DFT results

orthorhombic CaMgSi (calcium magnesium silicide) (Pnma) by r2SCAN -> lowest ω_opt(Γ) (< 0 if imaginary) 125.5 cm⁻¹, isotropically averaged linear thermal expansion coefficient (TEC) at 300 K 14.18 ppm/K, Grüneisen γ(300 K) 1.367, Cp (300 K) 69.81 J/(mol K), entropy S at T = 298.15 K 82.38 J/(mol K)
monoclinic AlNbO4 (C2/m) by r2SCAN -> lowest ω_opt(Γ) (< 0 if imaginary) 125.5 cm⁻¹, isotropically averaged linear thermal expansion coefficient (TEC) at 300 K 3.135 ppm/K, Grüneisen γ(300 K) 0.744, Cp (300 K) 104.40 J/(mol K), entropy S at T = 298.15 K 87.78 J/(mol K) [experiment: heat capacity = 98.88 J/(mol K) (polycrystal, 273 K, DSC)]
orthorhombic Nb2RuMo (Pmmm) by PET-OMAD-S (machine-learned potential) -> lowest ω_opt(Γ) (< 0 if imaginary) 108.5 cm⁻¹, isotropically averaged linear thermal expansion coefficient (TEC) at 300 K 6.850 ppm/K, Grüneisen γ(300 K) 1.816, Cp (300 K) 95.36 J/(mol K), entropy S at T = 298.15 K 128.60 J/(mol K)
tetragonal LaScSi (I4/mmm) by PBEsol -> lowest ω_opt(Γ) (< 0 if imaginary) 77.79 cm⁻¹, isotropically averaged linear thermal expansion coefficient (TEC) at 300 K 8.056 ppm/K, Grüneisen γ(300 K) 0.928, Cp (300 K) 73.62 J/(mol K), entropy S at T = 298.15 K 108.12 J/(mol K)
monoclinic NiAl5 (C2/m) by r2SCAN -> lowest ω_opt(Γ) (< 0 if imaginary) 124.6 cm⁻¹, isotropically averaged linear thermal expansion coefficient (TEC) at 300 K 15.96 ppm/K, Grüneisen γ(300 K) 2.115, Cp (300 K) 139.14 J/(mol K), entropy S at T = 298.15 K 157.92 J/(mol K)
hcp barium (Ba), relaxed from Cmcm by PET-OMAD-S (machine-learned potential) -> lowest ω_opt(Γ) (< 0 if imaginary) 26.25 cm⁻¹, isotropically averaged linear thermal expansion coefficient (TEC) at 300 K 22.33 ppm/K, CTE perpendicular to c at 300 K 24.00 ppm/K, linear thermal expansivity along c at 300 K 19.00 ppm/K, Grüneisen γ(300 K) 0.627, Cp (300 K) 25.14 J/(mol K) [experiment: heat capacity = 26.4 J/(mol K) (II, 298 K); Ba (Im-3m): linear thermal expansion coefficient = 19.9 10⁻⁶/K, linear thermal expansion coefficient = 20.6 10⁻⁶/K (298 K, CRC Handbook value), linear thermal expansion coefficient = 19 10⁻⁶/K (mean, mostly over 0-100 C), Grüneisen parameter = 0.9 (298 K, approximate)]
trigonal ordered MgSe0.5Te0.5 (P3m1) by PET-OMAD-S (machine-learned potential) -> lowest ω_opt(Γ) (< 0 if imaginary) 41.92 cm⁻¹, isotropically averaged linear thermal expansion coefficient (TEC) at 300 K 2.696 ppm/K, CTE perpendicular to c at 300 K 6.348 ppm/K, linear thermal expansivity along c at 300 K -4.610 ppm/K, Grüneisen γ(300 K) 0.239, Cp (300 K) 46.68 J/(mol K)
MoIr2Al (P4/mmm) by PBEsol -> lowest ω_opt(Γ) (< 0 if imaginary) 114.6 cm⁻¹, isotropically averaged linear thermal expansion coefficient (TEC) at 300 K 6.891 ppm/K, Grüneisen γ(300 K) 2.182, Cp (300 K) 93.68 J/(mol K), entropy S at T = 298.15 K 118.88 J/(mol K)
tetragonal Rb3TaO8 (I-42m) by PBEsol -> lowest ω_opt(Γ) (< 0 if imaginary) 31.84 cm⁻¹, isotropically averaged linear thermal expansion coefficient (TEC) at 300 K 37.26 ppm/K, Grüneisen γ(300 K) 1.704, Cp (300 K) 254.6 J/(mol K), entropy S at T = 298.15 K 347.9 J/(mol K)
cubic ScIr2In (Fm-3m) by r2SCAN -> lowest ω_opt(Γ) (< 0 if imaginary) 137.2 cm⁻¹, isotropically averaged linear thermal expansion coefficient (TEC) at 300 K 8.294 ppm/K, Grüneisen γ(300 K) 2.029, Cp (300 K) 96.12 J/(mol K), entropy S at T = 298.15 K 137.72 J/(mol K)
tetragonal ordered Ba0.25Sr0.75S (P4/mmm) by PET-OMAD-S (machine-learned potential) -> lowest ω_opt(Γ) (< 0 if imaginary) 50.56 cm⁻¹, isotropically averaged linear thermal expansion coefficient (TEC) at 300 K 15.23 ppm/K, CTE perpendicular to c at 300 K 15.11 ppm/K, linear thermal expansivity along c at 300 K 15.49 ppm/K, Grüneisen γ(300 K) 1.582, Cp (300 K) 48.64 J/(mol K)
A15 molybdenum (Mo) by r2SCAN -> lowest ω_opt(Γ) (< 0 if imaginary) 121.5 cm⁻¹, isotropically averaged linear thermal expansion coefficient (TEC) at 300 K 4.828 ppm/K, Grüneisen γ(300 K) 1.571, Cp (300 K) 23.87 J/(mol K), entropy S at T = 298.15 K 30.00 J/(mol K) [experiment: Mo (Im-3m): standard entropy = 6.83 cal/(mol K) (298 K, low-temperature calorimetry); Mo (bcc, Im-3m): Grüneisen parameter = 1.6, heat capacity = 23.7 J/(mol K); Mo (phase not stated): linear thermal expansion coefficient = 5 10⁻⁶/K (323 to 723 K, rod sample of coating material, dilatometry)]